Simulation summary

| formula | space group | system | experiment | theory | remark | B_0 [GPa] |
|---|---|---|---|---|---|---|
| SrSn3Nb8O24 | C2 | - | - | DFT-r2SCAN | - | 110 |
| Br1 F2 Rb1 | R-3m | in the unit cell of CsBrF2 | - | DFT-r2SCAN | - | 6 |
| Ba1 La1 Pd2 Sb2 | P-3m1 | - | - | r²SCAN+rVV10 | - | 71 |
| scheelite-type ZrGeO4 | - | - | bulk modulus 238 GPa (high-pressure angle-dispersive powder X-ray diffraction) | DFT-r2SCAN | - | 228 |
| Sb1 Ta1 Ti2 | P4/mmm | - | - | DFT-r2SCAN | - | 144 |
| Cu7 Hg1 | Fm-3m | - | - | MACE-MPA-0 (machine-learned potential) | - | 119 |
| Pt2S3 | R-3m | - | - | r²SCAN+rVV10 | - | 60 |
| B2 Ca1 O8 Si2 | P-3 | - | B2 Ca1 O8 Si2 (danburite, Pnma): bulk modulus 113.6 GPa (single crystal, isothermal, K' fixed at 4, single-crystal X-ray diffraction) | DFT-r2SCAN | - | 131 |
| AgCu2Al | I4/mmm | - | - | EAM (force field) | - | 120 |
| Ag1 Al2 Ga5 | P1 | - | - | DFT-r2SCAN | - | 69 |
| SrMgSi | P4/nmm | - | - | DFT-r2SCAN | - | 45 |
| SrAg2O4 | I41/a | - | - | DFT-r2SCAN | - | 104 |
| N1 Ni1 Sr2 Zn1 | P4/mmm | - | - | MACE-MPA-0 (machine-learned potential) | - | 47 |
| Cr1 Ga3 | I4/mmm | - | - | DFT-PBEsol | not the ground state | 109 |
| Zr2TiAuN | P4/mmm | - | - | DFT-r2SCAN | - | 173 |
| Co1 Ga2 Se4 | P-3m1 | - | - | r²SCAN+rVV10 | - | 42 |